Q: What volume of the unit cell has been measured for Fe3Si (Fm-3m, Z = 4, diffraction)?
A: 182 Å³.